We ran r2SCAN on L11 PtAg [R-3m] and found that its ρλ along the worst axis is 14.6 ×10⁻¹⁶ Ω m².
When tetragonal CoGaAlO4 [P41] is calculated with r2SCAN+U, the bulk modulus divided by modulus of rigidity is 2.10, the longitudinal wave velocity is 8.12 km/s, the transverse sound velocity is 4.38 km/s, the average elastic wave velocity vm is 4.89 km/s, the Debye characteristic temperature is 680 K and the minimum lattice thermal conductivity κ_min is 2.1 W/m-K.
When tetragonal Ca5Cu2Zn [I4/mcm] is calculated with r2SCAN, the E_form is -0.12 eV/atom.
When orthorhombic MgCuAs2 [Fmmm] is calculated with r2SCAN, the EFG tensor eigenvalue Vzz for Mg is 0.28 ×10²¹ V/m², the electric field gradient asymmetry η at the magnesium nucleus is 0.84, the abs(CQ) for Mg is 1.35 MHz, the highest zero-field quadrupole resonance frequency of the Mg nuclei is 0.367 MHz, the EFG tensor eigenvalue Vzz for Cu is -1.18 ×10²¹ V/m² and the electric field gradient asymmetry η at the copper nucleus is 0.87.
We ran r2SCAN on sulvanite Cu3NbTe4 [P-43m] (remark: signs depend on the cell's orientation) and found that its NLO coefficient d14 is -35.3 pm/V.
We ran r2SCAN+rVV10 on orthorhombic ZnSb2O3Cl2 [Pnma] and found that its layer exfoliation energy is 43.7 meV/Å², its exfoliation energy per atom is 98 meV atom⁻¹ and its single-layer ionisation potential is 8.23 eV.
When TlLiZn3O4 [Cm] (on the lattice of TlLiCd3O4) is calculated with LDA (remark: doubtful: a control may not isolate what it is meant to, or may not be quite as described), the calculated bandgap is 1.84 eV.
When hexagonal ScNi5 [P6/mmm] is calculated with PBEsol, the calculated bandgap is 0.00 eV.
When a Hg dopant on an Al site (site 8 of 15) in orthorhombic Co4Al13 [Pnnm] (sublattice concentration 1/78) is calculated with HISS, the D(E) averaged from about 0.4 eV below to about 0.4 eV above EF is 0.212 states/eV per atom.
We ran r2SCAN+rVV10 on monoclinic Sr6PdN [C2/m] and found that its nearest-neighbour Sr–N distance is 2.63 Å and its nearest-neighbour Sr–Pd distance is 2.98 Å.
When TaMo2VSi4 [Pmm2] is calculated with PET-MAD-S 1.6 (machine-learned potential) (remark: doubtful: it relaxed to a cell whose proportions differ from the given one's by over 8%), the incompressibility is 184 GPa.
We ran r2SCAN+U on monoclinic NaCuCoO4 [P2/m] and found that its unscreened Drude plasma frequency ħω_p is 1.82 eV, its lowest of the three principal unscreened plasma energies is 0.50 eV, its lowest volume plasmon energy Ep is 6.98 eV, its solar absorptance αs (opaque) is 71 %, its light transmittance τv of a 10 nm layer is 56 % and its width of the hyperbolic region is 0.32 eV.
We ran HSE06 on monoclinic Rb3La2AcSe6 [C2/m] and found that its calculated bandgap is 3.09 eV.
When trigonal NbSn2PtTe8 [P3m1] is calculated with HSE06, the D(E) averaged from about 0.4 eV below to about 0.4 eV above EF is 0.408 states/eV per atom.
We ran r2SCAN+SOC on monoclinic Y2MgCo2 [C2/c] and found that its Y orbital magnetic moment (spin quantization axis along b) is -0.001 μB and its Co orbital magnetic moment (spin quantization axis along b) is 0.063 μB.
When Y8BiSb5 [I-4] is calculated with r2SCAN+rVV10 (remark: metallic, and in good metals electrons carry most of the heat), the bulk modulus divided by modulus of rigidity is 1.95, the longitudinal wave velocity is 4.22 km/s, the transverse sound velocity is 2.33 km/s, the average elastic wave velocity vm is 2.60 km/s, the Debye characteristic temperature is 255 K and the minimum lattice thermal conductivity κ_min is 0.54 W/m-K.
In the lab, TiRuSi (Ima2) shows a volume of 14.16 Å³/atom (diffraction). We ran BEEF-vdW on orthorhombic TiRuSi [Pnma] and found that its V/N is 14.6 Å3/atom.
We ran r2SCAN on orthorhombic Sr2CaAg [Pnma] and found that its D_calc is 3.33 g/cm3, its energy above the convex hull of competing phases is 13 meV atom⁻¹ and its electronic density of states at the Fermi level N(EF) is 0.96 per eV per atom.
We ran r2SCAN on the 99Ru Mössbauer spectrum of Sr8La3Ru3O21 [P1] and found that its average Mössbauer isomer shift (IS) referenced to ruthenium metal is 0.21 mm/s.
We ran r2SCAN on monoclinic Ca2MnN3 [C2/c] (temp. 600 K) and found that its lattice thermal conductivity (κl) along [100] is 1.5 W/m-K, its LTC along the b-axis is 1.5 W/m-K and its c-axis lattice thermal conductivity is 1.6 W/m-K.
We ran r2SCAN on tetragonal AuHfF6 [I4/mmm] and found that its D_calc is 5.24 g/cm3.
When orthorhombic MgZr6Fe2 [Immm] is calculated with r2SCAN, the total magnetic moment per atom is 0.00 μB/atom.
We ran r2SCAN+rVV10 on a film of rhombohedral InSe(0001) on half-Heusler LiZnN(110) and found that its work of separation (WoS) is 0.409 J/m^2, its closest atomic contact across the interface is 2.64 Å and its interface dipole Δ is 0.281 eV.
When monoclinic CuZrO3 (copper zirconate) [P21/c] is calculated with r2SCAN, the D_calc is 5.90 g/cm3, the energy above the convex hull of competing phases is 111 meV atom⁻¹ and the energy of cohesion is 6.06 eV/atom.
When orthorhombic TaRuPdPt [Pmmm] is calculated with r2SCAN, the incompressibility is 276 GPa.
We ran WC on trigonal NaLiZnS2 [P3m1] and found that its me* is 0.20 m_e.
We ran HSE06+SOC on the junction between ZnCdSe (43.75% Zn) and MgSe on a (001) InP substrate and found that its barrier height for electrons going from Zn0.4375Cd0.5625Se to MgSe is 1.00 eV, its barrier height for holes going from Zn0.4375Cd0.5625Se to MgSe is 0.837 eV, its calculated band gap Eg of Zn0.4375Cd0.5625Se is 1.68 eV and its calculated band gap Eg of MgSe is 3.52 eV.
When cubic Rb2Cd2Be3F12 [P213] is calculated with r2SCAN, the average Rb Bader charge is 0.93 e, the average Cd Bader charge is 1.55 e, the average Be Bader charge is 1.78 e and the average F Bader charge is -0.86 e.
When monoclinic Mg3MoN4 [C2/m] is calculated with HSE06, the high-frequency dielectric constant is 5.08, the index of refraction is 2.25, the birefringence δ is 0.084, the electronic zero-frequency reflectivity R(0) is 0.148 and the optical polarizability is 13.4 Å³ per formula unit.
We ran PBEsol+SOC on the (11-20) facet of rhombohedral CoNi3 [R-3m] (3.7 Å thick film) and found that its surface energy γ is 2.72 J/m^2.
When cubic Ta3Al3C [Fd-3m] is calculated with r2SCAN, the λ_dip (reflectance) is 400 nm and the dip reflectivity R_dip is 44 %.
When Li2In5 [P4/mbm] is calculated with r2SCAN, the 450 nm reflectance is 88 %, the 550 nm reflectance is 88 %, the 633 nm reflectance is 87 % and the 650 nm reflectance is 87 %.